Calculations on intermetallic Sc6Mg5In (Cmmm, #65) with r2SCAN meta-GGA yield a 11 component of the elastic stiffness tensor in Voigt notation of 121 GPa, a 12 component of the elastic stiffness tensor in Voigt notation of -2.2 GPa, a 13 component of the elastic stiffness tensor in Voigt notation of 45.9 GPa, a 22 component of the elastic stiffness tensor in Voigt notation of 122 GPa, a 23 component of the elastic stiffness tensor in Voigt notation of 44.7 GPa and a 33 component of the elastic stiffness tensor in Voigt notation of 77.2 GPa.
With r2SCAN+rVV10, we obtain for Tl3Sc3USe8 (thallium scandium uranium selenide) (R-3m, #166) a principal component of the electric field gradient at the thallium site of -7.24 ×10²¹ V/m², a η of the EFG at Tl of 0.03, a principal component of the electric field gradient at the scandium site of -0.34 ×10²¹ V/m², a η of the EFG at Sc of 0.75, a magnitude of e²qQ/h at the Sc site of 1.80 MHz and a position of the highest-frequency peak in the scandium NQR spectrum of 0.362 MHz.
With HSE06 hybrid DFT, we obtain for 6H-strontium manganese trioxide (P63/mmc, #194) a theoretical smallest valence-to-conduction band separation at the same k-point of 3.01 eV. As measured, SrMnO3 (4H hexagonal perovskite, P63/mmc) has a band gap of 2.5 eV (film, UV-Vis transmission).
With HSE06 hybrid DFT, we obtain for Sr3Sc2O6 (strontium scandium oxide) (R-3c, #167) a theoretical band gap of 5.19 eV.
Calculations on substitutional Si on the C site (site 4 of 4) in Ti4Ta3NbC8 (titanium tantalum niobium carbide) (P-1, #2) (1 in 16) with SOGGA11 (remark: doubtful: it includes the strain energy of another functional's geometry) yield a substitution energy of 3.76 eV.
With DFT (PBEsol), we obtain for HfTa2N (hafnium tantalum nitride) (P4/nmm, #129) a theoretical band gap of 0.00 eV.
With r2SCAN meta-GGA, we obtain for ZnS (P3m1) a mean αL (1300 K) of 7.5 ×10⁻⁶ K⁻¹.
Calculations on Cr2K3P3S12 (P21/c, #14) with optB86b-vdW (remark: it relaxed far from the starting structure) yield a spin magnetic moment of Cr of 2.63 μ_B.
Calculations on intermetallic YNi3 (R-3m, #166) with r2SCAN meta-GGA yield an average partial charge on yttrium by Bader partitioning of 1.58 e and an average partial charge on nickel by Bader partitioning of -0.53 e.
With r2SCAN+rVV10, we obtain for CaSn2Sb2 (calcium tin antimonide) (Cmcm, #63) a spectral width of the indefinite-permittivity range of 0.00 eV and an average interband contribution to Im(ε) in the 800–2500 nm range of 62.
With r2SCAN+rVV10, we obtain for RbAgInBr6 (rubidium silver indium bromide) (C2, #5) a ΔE_hull of 62 meV/atom, an energy of cohesion of 2.69 eV atom⁻¹ and a density of 4.19 g cm⁻³.
With r2SCAN with HSE06 band edges, we obtain for F on O's site in Ca4Nb2O9 (P21/c) (site 4e at 0.17 0.17 0.55) (remark: further charges may be stable) an E_ZPL (hole capture, initial charge 0) of 4.27 eV, a relaxation energy for hole capture in charge state 0 of 1.05 eV, a mean energy of the phonons coupled to hole capture by a centre of charge 0 of 77 meV, a lower bound on the Huang–Rhys factor S for hole capture in charge state 0 of 13.7, a ΔEb (classical, nonradiative hole capture, q = 0) of 2.48 eV and a luminescence band maximum for radiative capture of a hole by the defect with charge 0 of 3.22 eV.
With r2SCAN+rVV10, we obtain for PbSnTe2 (P21/m) a ⟨γ⟩_Wulff of 0.33 J/m^2, a Wulff area fraction of the main facet family of 29 %, a flatness of the crystal's equilibrium form of 1.43, an elongation ratio of the Wulff shape of 1.03, a sphericity Ψ of the equilibrium particle shape of 0.91 and an E_form (5 nm NP) of -0.261 eV atom⁻¹.
With r2SCAN meta-GGA, we obtain for intermetallic Mg2InSn (P4/mmm, #123) a spectral position of the reflectivity minimum of 720 nm and a reflectance at the dip of 65 %.
With DFT (PBEsol), we obtain for a (10-10)-oriented surface of GdPdSb (gadolinium palladium antimonide) (P63mc, #186) (11.8 Å film) a work function Φ of 4.47 eV.
With r2SCAN meta-GGA, we obtain for GaF2 (gallium fluoride) (C2/c, #15) (remark: without LO-TO splitting) a highest Γ-point phonon frequency of 599 cm⁻¹.
With vdW-DF-C09, we obtain for HfW2Si6 (hafnium tungsten silicide) (C222, #21) (remark: doubtful: the average over energy may be far from the value at the Fermi level itself, and can even change the other way) a N(E) within ~0.2 eV of EF of 0.266 states/eV per atom.
Calculations on AuNCO (Cmcm, #63) (on the lattice of AgNCO) with r2SCAN+D3(BJ) (remark: without LO-TO splitting) yield a highest Γ-point phonon frequency of 2173 cm⁻¹.
Calculations on intermetallic CoAu5 (P4/mmm, #123) (+0.75% biaxial strain in the (001) plane) with PBEsol+DMFT yield a long-time d-shell moment in the paramagnet (maximum over sites) of 1.781 μ_B and a maximum instantaneous local moment of a d shell of 1.933 μ_B.
With OFR2, we obtain for intermetallic Ni4Mg3In5 (P-43m, #215) (on the lattice of Pt4Mg3In5) a N(E) within ~0.4 eV of EF of 0.581 states/eV per atom.
Calculations on CrCl3 (C2/m) with r2SCAN0 yield a theoretical band gap of 5.21 eV. Experimentally, it has an optical gap of 3.1 eV (monoclinic layered, optical transmission).
Calculations on In2ZnGeO6 (R-3, #148) with r2SCAN meta-GGA yield a theoretical lowest direct bandgap of 2.030 eV.
Calculations on Ca9Sn3O2 (P-3m1) with r2SCAN meta-GGA yield a ΔE_hull of 20 meV/atom, an energy of cohesion of 3.88 eV atom⁻¹, a density of 3.56 g cm⁻³ and a formation energy E_f calculated with spin–orbit coupling (SOC) of -1.435 eV atom⁻¹.
With r2SCAN meta-GGA, we obtain for green phase Lu-211 a b-axis electron effective mass of 5.5 mₑ and an electron effective mass along a of 16 mₑ.
With r2SCAN meta-GGA, we obtain for LaSiP (Cmcm) a principal component of the electric field gradient at the lanthanum site of 5.02 ×10²¹ V/m², a η of the EFG at La of 0.20, a magnitude of e²qQ/h at the La site of 25.0 MHz, a position of the highest-frequency peak in the lanthanum NQR spectrum of 5.34 MHz, a principal component of the electric field gradient at the silicon site of 1.32 ×10²¹ V/m² and a η of the EFG at Si of 0.77.
With HSE06 hybrid DFT, we obtain for intermetallic YCu4Ga2 (I4/mmm, #139) (on the lattice of YCu4Al2) a N(E) within ~0.2 eV of EF of 0.251 states/eV per atom.
Calculations on intermetallic YMg2 (Fd-3m, #227) with r2SCAN meta-GGA yield a shear elastic modulus of 24.3 GPa, a Young's modulus E of 61.7 GPa, a Poisson coefficient of 0.27, a density of 2.92 g cm⁻³, a modulus of hydrostatic compression of 44.4 GPa and an A^U of 0.72.
Calculations on MgB2C2 (Pnnm, #58) with DFT (PBEsol) yield a θD from the mean sound velocity of 1086 K.
Calculations on sodalite-type Ga3Li4Si3O12Cl (at 300 K) with r2SCAN meta-GGA yield a percentage ratio of third-order to harmonic forces under classical thermal sampling of 15, a 100 × τ_4ph⁻¹/τ_total⁻¹ for heat-carrying modes of 7 and a percentage contribution of tunneling to thermal conductivity of 7.
With r2SCAN meta-GGA, we obtain for Y3Si6N10F (P4bm, #100) (no spin) a ΔEf of -1.51 eV atom⁻¹.
With DFT (PBEsol), we obtain for MoCo3NiSi7 (molybdenum cobalt nickel silicide) (Pmm2, #25) a ΔEf of -0.48 eV atom⁻¹.
With r2SCAN+rVV10 with HSE06 band edges, we obtain for substitutional Br on the S site in barium disulfide (BaS2) (C2/c, #15) an E_ZPL (hole capture, initial charge 0) of 1.53 eV, a relaxation energy for hole capture in charge state 0 of 1.05 eV, a mean energy of the phonons coupled to hole capture by a centre of charge 0 of 11 meV, a lower bound on the Huang–Rhys factor S for hole capture in charge state 0 of 91.8 and a ΔEb (classical, nonradiative hole capture, q = 0) of 0.05 eV.